fluorite calcium fluoride by DFT-PBEsol -> calculated minimum direct band gap 7.466 eV; vs experimental value: smallest direct gap 12.1 eV (far-UV reflectance)
zincblende zinc sulphide in F-43m by GW (G₀W₀@PBE) -> calculated minimum direct band gap 3.403 eV; vs experimental value: band gap 3.68 eV (zincblende, 300 K)
zincblende gallium(III) arsenide in F-43m, under 1.5 GPa by DFT-PBEsol -> calculated minimum direct band gap 0.567 eV; vs experimental value: GaAs (zincblende, F-43m) at ambient pressure: band gap 1.42 eV (300 K, spectroscopic ellipsometry)
In3Ga2AlP6 in Cm, on the lattice of In3Ga2AlAs6 by HSEsol -> calculated minimum direct band gap 0.873 eV
B3 zinc(II) oxide, (111) plane strained biaxially by -2% by DFT-PBE -> calculated minimum direct band gap 0.713 eV; vs experimental value: unstrained ZnO (zinc blende, F-43m): band gap 3.27 eV
antifluorite sodium selenide, (111) plane strained biaxially by -0.5% by PBE0@PBE -> calculated minimum direct band gap 3.661 eV
monoclinic YNbO4 (yttrium niobate) in P2/c, (001) slab, 8.0 Å thick film by HSE06@PBE -> calculated minimum direct band gap 5.605 eV; vs experimental value: bulk YNbO4 (C2/c): band gap 4.4 eV (transmittance)
cubic Mg3HgSe4 in P-43m by rev-vdW-DF2 -> calculated minimum direct band gap 1.159 eV
CuPt-ordered In2PAs in R3m, -1% uniaxial strain along [0001] by AM05 (remark: doubtful: the gap is so narrow that the bands may be crossed or inverted) -> calculated minimum direct band gap 0.085 eV
zincblende beryllium telluride, under 2 GPa by DFT (LDA) -> calculated minimum direct band gap 3.549 eV; vs experimental value: BeTe (zinc blende, F-43m) at ambient pressure: smallest direct gap 4.1 eV (300 K, optical reflection)
monoclinic In2AlAs3 in Pm, [100] axis strained uniaxially by -1.2% by HSE06@PBE -> calculated minimum direct band gap 0.985 eV
rocksalt quicklime, (001) plane strained biaxially by +2.4% by GW (G₀W₀@LDA) -> calculated minimum direct band gap 6.482 eV; vs experimental value: unstrained CaO (Fm-3m): smallest direct gap 7.08 eV (assigned to Γ though others put the least direct gap at X, at an unstated temperature)
trigonal CaMg2As2 in P-3m1, under 2 GPa by GW (G₀W₀@PBE) -> calculated minimum direct band gap 2.641 eV
zincblende indium(III) phosphide in F-43m by WC -> calculated minimum direct band gap 0.550 eV; vs experimental value: band gap 1.35 eV (sphalerite, at Γ)
Zr2S3Se, sheet, in-plane strain: +0.8%, biaxial by hybrid DFT (HSE06) -> calculated minimum direct band gap 1.964 eV
orthorhombic InAlO3 in Imma, (010) plane strained biaxially by -1% by HSE06@PBE -> calculated minimum direct band gap 3.358 eV
tetragonal Cd2ZnSe3 in I-4m2 by DFT-PBEsol -> calculated minimum direct band gap 0.617 eV; vs experimental value: Cd2ZnSe3 (alloy, P63mc): band gap 1.99 eV (295 K, photoluminescence)
NaCl-type barium sulphide, (111) plane strained biaxially by +1.5% by revPBE -> calculated minimum direct band gap 2.492 eV; vs experimental value: unstrained BaS (NaCl type, Fm-3m): smallest direct gap 3.94 eV (single crystal, 2 K, direct gap at X point)
rhombohedral ZnSiN2 (zinc silicon nitride) in R-3m, (11-20) plane strained biaxially by -1% by DFT-PBE -> calculated minimum direct band gap 2.907 eV
HfZr3O8 in P1, -3% biaxial strain in the (001) plane by HSE06@PBE -> calculated minimum direct band gap 5.960 eV
antifluorite Li2Se in Fm-3m, +1.6% uniaxial strain along [001] by DFT-PBE -> calculated minimum direct band gap 3.302 eV
KLiSe in P4/nmm, on the lattice of KLiTe by GW (G₀W₀@PBEsol) -> calculated minimum direct band gap 3.289 eV
monoclinic CsRbBr8 in Pc by DFT-PBEsol -> calculated minimum direct band gap 1.975 eV
perovskite SrTaNO2 in I4/mcm, (100) plane strained biaxially by +3% by HSE06+D3(BJ) -> calculated minimum direct band gap 2.004 eV; vs experimental value: unstrained SrTaNO2 (I4/mcm): optical gap 2.1 eV (powder, diffuse reflectance onset)